Simulation summary

At the PET-OMat-S (machine-learned potential) level, FeTaO4 (I-4m2) ((001) plane strained biaxially by -2.4%) shows a maximum phonon frequency at Γ (simulation cell) of 946.8 cm⁻¹, an energy relative to the unstrained structure of 12.72 meV per atom and an avg. in-plane stress (+ = tension) of -6.612 GPa.

At the r2SCAN with HSE06 band edges level, an interstitial H atom (H_i) in double perovskite Ba2ZnMoO6 (remark: further charges may be stable) shows an unpaired electron number in the q = +1 state of 0.00 and an unpaired electron number in the q = 0 state of 1.

According to r2SCAN, V3SiB4 (Pmmm) has an E_f of -0.68 eV/atom.

At the r2SCAN+rVV10 with HSE06 band edges level, MgPSe3/WSe2 bilayer shows a conduction band lineup (MgPSe3 measured from WSe2) of -0.0533 eV.

At the AM05 level, Cr (Im-3m) shows an average volume per atom of 11.1 Å³ per atom. As measured, it has a volume of 11.99 Å³/atom (diffraction).

At the r2SCAN level, Nb2FeIn (P4/mmm) shows an elastic stiffness C11 of 270 GPa, an elastic stiffness C12 of 78.5 GPa, an elastic stiffness C13 of 100 GPa, an elastic stiffness C33 of 230 GPa, an elastic stiffness C44 of 77.3 GPa and an elastic stiffness C66 of 35.1 GPa.

At the r2SCAN+rVV10 level, a cubic LuS (100)/cubic CaS (100) junction shows a d_min (film–substrate) of 3.03 angstrom and an interface dipole of 0.18 eV.

At the r2SCAN level, BaLaRu2Ge2 (P4mm) (remark: metallic, and in good metals electrons carry most of the heat) shows a κel at 300 K from the Wiedemann–Franz relation of 8.8 W/m-K, a bulk/shear modulus ratio of 1.51, a longitudinal acoustic velocity of 3.39 km/s, a transverse sound velocity of 2.01 km/s, an average acoustic velocity of 2.22 km/s, a TD of 227 K and a glass limit of κ_lat of 0.48 W/m-K.

At the HSE06@PBE level, AlGa3P2As2 (Cm) (at p = 3 GPa) shows a computed E_gap of 1.93 eV.

According to r2SCAN, KNiNp2S4 (Cmcm) has an E_f of -1.73 eV/atom.

According to r2SCAN, Y4TiCo5 (P4/mmm) has a bare Drude plasma energy of 4.13 eV, a smallest principal value of unscreened ħω_p of 3.43 eV, a ħω of the lowest plasmon of 13.01 eV, a fraction of incident sunlight absorbed by an opaque specimen of 49 %, a visible transmittance T_vis at a film thickness of 10 nm of 22 % and an energy width ΔE of the hyperbolic window of 0.00 eV.

At the r2SCAN level, Mg2Cd3S4Te (R3m) (lattice parameters set to Mg2Zn3S4Te values) shows a computed minimum direct energy gap of 1.010 eV.

At the PBEsol level, TiNbIr2SiGe (P3m1) (superlattice, 1/1 stacking) shows an elastic Debye temperature θD of 397.7 K.

According to PET-OMat-S (machine-learned potential), Pr2MnIr2 (C2/m) has an E_f of -0.48 eV/atom.

According to r2SCAN, the (0001) facet of Ta4AlC3 MAX phase has a surface formation energy of 2.38 J/m^2.

At the r2SCAN+U shifted to the HSE06 gap level, Na3Fe(CO3)(PO4) (P2_1/m) shows an optical absorption edge at 1 μm⁻¹ (direct transitions only) of 5.70 eV, a computed excess of the optical onset over the energy gap of 1.67 eV, an optical absorption edge at 10 μm⁻¹ (direct transitions only) of 6.10 eV, an optical absorption coefficient for vertical transitions at a wavelength of 589 nm of 0.00 per μm and a limiting efficiency of a 0.5-micrometre-thick solar cell based on the direct absorption spectrum of 0.0 %.

At the r2SCAN level, AcOCl (P4/nmm) shows a zz component of the Cl electric-field-gradient tensor in its principal axis system of -0.72 ×10²¹ V/m², a (Vxx − Vyy)/Vzz at the Cl site of 0.00, a magnitude of the Cl quadrupole coupling constant of 1.43 MHz and a highest pure quadrupole resonance frequency of chlorine of 0.714 MHz.

At the r2SCAN+U level, Sr3CaMnO6 (R-3c) shows a max. phonon frequency of 585 cm⁻¹, an average phonon frequency ⟨ω⟩ of 305 cm⁻¹, a Debye temp. (from avg. phonon frequency) of 584 K, a largest phonon band gap of 0 cm⁻¹, a zero-point energy (ZPE) of 56.6 meV per atom and a constant-volume specific heat capacity at 298 K of 0.495 kJ/(kg K).

According to r2SCAN+rVV10, GaSe2 (P-1) has a compression modulus of 22 GPa.

According to r2SCAN, HfCu (P4/nmm) has a ρ × λ (worst axis) of 18.3 ×10⁻¹⁶ Ω m².

According to r2SCAN + SOC, Nb2FePtSn2 (I-42d) (remark: The undoped crystal's own electrons and holes change the coefficient by 10 μV/K or more up to 10¹⁸ per cm³ at 600 K and up to 10¹⁹ at 900 K, and the second set's often at heavier doping and lower temperature too. Those values, of which some even have their sign reversed, hang on the gap, and on giving electrons and holes the same relaxation time. HSE06 gives these bands a gap of 1.08 eV) has a Seebeck coefficient α at 600 K without doping of -391 μV/K and a Seebeck coefficient α at 900 K without doping of -237 μV/K.

At the r2SCAN level, Nb5WSn2 (P-4m2) (remark: doubtful) shows a phonon contribution to the basal-plane electrical resistivity at 300 K of 157.2 uOhm cm, a ρc (phonon-limited, 300 K) of 210.6 uOhm cm, an electron-phonon coupling parameter of 1.366 and an electron MFP at 300 K of 1.030 nm.

According to PBEsol, RbCdP (P4/nmm) has a lowest zone-centre optic mode frequency (negative when imaginary) of 71.50 cm⁻¹.

At the r2SCAN+rVV10 level, I4/mmm In(101) on Cmcm YSi(010) shows a work of separation W_sep of 1.57 J/m^2, a d_min (film–substrate) of 3.14 angstrom and a ΔΦ (In relative to YSi) of 1.49 eV.